Ta4Nb4NiPd3 in I4mm by DFT (PBEsol) -> near-Fermi-level density of states (DOS, window half-width ≈ 0.4 eV) 0.779 states/eV per atom, formation energy referenced to the P4/nmm phases of TaNbPd and TaNbNi 9.729 meV per atom
hexagonal GaV₄C₃ in P6₃/mmc, No. 194 by DFT (PBEsol) -> near-Fermi-level density of states (DOS, window half-width ≈ 0.4 eV) 0.405 states/eV per atom, G_Hill 176.9 GPa, polycrystalline Young's modulus (Hill) 426.2 GPa, C11 487.2 GPa, C12 121.4 GPa, C13 134.9 GPa
tetragonal MnSrSb₂ in P4/nmm, No. 129 by DFT (r2SCAN) (remark: not the ground state) -> near-Fermi-level density of states (DOS, window half-width ≈ 0.4 eV) 0.435 states/eV per atom, maximum spin magnetic moment on a single atom 4.437 Bohr magnetons; vs experimental value: MnSrSb2 (orthorhombic Pnma): ordered moment = 4 μB (single crystal, for Mn, 80 K, single-crystal neutron diffraction)
FeNiAs in P-62m, Co substituting for Ni, 1 in 9 by DFT (r2SCAN) (remark: not the ground state) -> near-Fermi-level density of states (DOS, window half-width ≈ 0.4 eV) 0.599 states/eV per atom, spin polarization near E_F -24.26 %, M_tot per cell 24.72 Bohr magnetons, maximum spin magnetic moment on a single atom 2.873 Bohr magnetons
LaPdSi in P63/mmc, As substituting for Si, 1 in 8 by optPBE-vdW -> near-Fermi-level density of states (DOS, window half-width ≈ 0.4 eV) 0.757 states/eV per atom
1T-NbS₂ by optB86b-vdW -> near-Fermi-level density of states (DOS, window half-width ≈ 0.4 eV) 0.514 states/eV per atom
W3VS7Te in P3m1, spins alternating (10-10) planes by rev-vdW-DF2 -> near-Fermi-level density of states (DOS, window half-width ≈ 0.4 eV) 0.260 states/eV per atom, maximum spin magnetic moment on a single atom 0.001 Bohr magnetons, energy relative to the solution obtained from ferromagnetic initial spins 48.70 meV per V atom
cubic Ir₇Si in Fm3̄m, No. 225, point defect V_Ir× (next to 10 Ir and 2 Si), cell size N_atoms = 32 by hybrid DFT (HSE06) (remark: doubtful: the k-mesh, or the interpolation on it, may be too coarse) -> near-Fermi-level density of states (DOS, window half-width ≈ 0.4 eV) 0.509 states/eV per atom